WHfSi3C5 (P3m1); GGA-PBEsol; ΔHf: 0.1 eV/atom
tetragonal Ba-Pt-Cu-Sn compound Ba2Pt3CuSn4 (P-4m2), uniaxial strain ε = +1.5% along [001]; r²SCAN; mean lateral strain ε_lat: -0.511 %
triclinic KNa4Ca4(AsO4)4F (P1); r²SCAN; atomic volume: 13 Å³ per atom
rhombohedral MgAsSe3 (R-3); r2SCAN+D3(BJ); atomic volume: 25 Å³ per atom
tetragonal sodium zinc vanadium oxide (Na2ZnV2O7) (P-421m), (101) facet, outermost layer O (out of 3 O), subsurface Na, 2 O (out of 3 O) and V, from the bulk band edges; HSE06; E_vac − E_CBM: 3.7 eV
V2Ir3Pt (Cmmm); r²SCAN; Im ε_inter at ħω = 3 eV: 28; Im ε_inter at ħω = 5 eV: 8.9
hexagonal Hf-Ru-Ga compound Hf6RuGa2 (P-62m); r²SCAN; absorption cross section per particle volume (C_abs/V) for a small sphere immersed in water, 400 to 700 nm: 14 μm²/μm³; absorption cross section per particle volume (C_abs/V) for a small sphere immersed in water, 700 to 1350 nm: 5.7 μm²/μm³
rhombohedral palladium telluride (Pd3Te8) (R-3); r2SCAN+rVV10; absorption cross section per particle volume (C_abs/V) for a small sphere immersed in water, 400 to 700 nm: 15 μm²/μm³; absorption cross section per particle volume (C_abs/V) for a small sphere immersed in water, 700 to 1350 nm: 4.9 μm²/μm³
monoclinic La4SiTe3 (P2/c); r2SCAN+rVV10; stiffness coefficient c11: 98.8 GPa; stiffness coefficient c12: 31.1 GPa; stiffness coefficient c13: 47.0 GPa; stiffness coefficient c22: 97.9 GPa; stiffness coefficient c23: 45.4 GPa; stiffness coefficient c33: 83.4 GPa
rhombohedral magnesium nickel phosphide (Mg2Ni3P) (R-3m), (10-11) facet, outermost layer Mg, subsurface Ni; r²SCAN; work function: 3.9 eV
monoclinic Cu2MgSiTe3S (Cm), cobalt substituting for magnesium; r2SCAN+rVV10 with HSE06 band edges; trap level Et − Ev (0/-1): 0.99 eV; trap depth Ec − Et (0/-1): 0.73 eV
rhombohedral mercury zinc telluride (HgZn5Te6) (R3), neutral missing tellurium atom (site 1 of 4), 24 atoms per supercell; r²SCAN; average outward breathing displacement of the defect's nearest neighbours: -0.234 angstrom; maximum host-atom displacement Δr_max: 2.354 angstrom
monoclinic Rb2GeS3 (C2/m), at a temperature of 300 K; r2SCAN+rVV10; a-axis lattice thermal conductivity: 0.59 W/mK; lattice thermal conductivity along the b axis: 0.88 W/mK; c-axis lattice thermal conductivity: 0.54 W/mK
CoZn6Pd (P4/mmm), at 20 GPa; BEEF-vdW; atomic volume: 12 Å³ per atom
LaMoN3 (C2/c); r²SCAN; me*: 2.30 m_e
chalcopyrite magnesium silicon diphosphide; MN15; theoretical energy band gap: 3.2 eV; vs experiment: band gap 2.34 eV (chalcopyrite, UV-vis-NIR transmittance)
clinocervantite (antimony dioxide), missing oxygen atom, frac. coords [0.19, 0.45, 0.68], Wyckoff symbol 8f; r2SCAN with HSE06 band edges; zero-phonon line for electron capture in charge state +2: 1.76 eV; reorganization energy for electron capture by the q = +2 defect: 1.02 eV; mean phonon energy Eph for capture of an electron by the +2 charge state: 47 meV; lower bound to the Huang-Rhys S factor for electron capture at a centre in charge state +2: 21.8; classical NMP barrier (e⁻ capture, initial charge state +2): 0.13 eV; vertical emission energy for radiative electron capture by the +2 state: 0.73 eV
MgVO3 (Cmcm); r2SCAN+U; highest phonon frequency ω_max: 1071 cm⁻¹; highest LO phonon frequency at Γ: 1071 cm⁻¹; average phonon wavenumber: 415 cm⁻¹; Debye temperature θD from the average phonon frequency: 797 K; widest gap in the phonon density of states: 235 cm⁻¹; E_ZPE: 77.2 meV/atom
tetragonal Lu-Zr-In compound Lu2ZrIn (P4/mmm), with the lattice vectors of Sc2ZrIn; GGA-PBEsol; lowest zone-center optical phonon frequency (negative if imaginary): 89.56 cm⁻¹
rock-salt strontium monoselenide (Fm-3m); HSE06; theoretical energy band gap: 3.1 eV; vs experiment: band gap 3.81 eV (NaCl type, single crystal, 2 K, indirect, X conduction band to Γ valence band)
monoclinic magnesium iron antimonide (MgFeSb6) (C2/m); r2SCAN+rVV10; atomic volume: 28 Å³ per atom
cubic Zr-Au-Cu-Zn compound ZrAuCuZn (F-43m); HSEsol; mean density of states in a window of roughly ±0.2 eV centred on EF: 0.251 states/eV per atom; ⟨vF⟩: 6.474 10⁵ m/s
cubic Ti-V-Nb compound TiV4Nb (F-43m); HSE06; ΔHf: 0.0 eV/atom
YSiHBrF3 (P2/m); HSE06; theoretical energy band gap: 3.2 eV